In the lab, F3Sb (Ama2) shows a = 7.26, b = 7.46, c = 4.95 Å (single crystal, single-crystal diffraction, on the paper's own axes). In the lab, F3Sb (Ama2) at ambient pressure shows a density of 4.38 g/cm³ (288 to 298 K). F$_3$Sb (space group Ama2, #40) (at p = 1.5 GPa) was studied in HSE06+D3, where its lattice parameter b equals 7.235 angstrom, its lattice constant c equals 4.829 angstrom, its theoretical density equals 4.820 g/cm³, its mean NN distance equals 1.980 angstrom, its minimum first-shell distance around F equals 1.978 angstrom and its maximum first-shell bond length around fluorine equals 1.984 angstrom.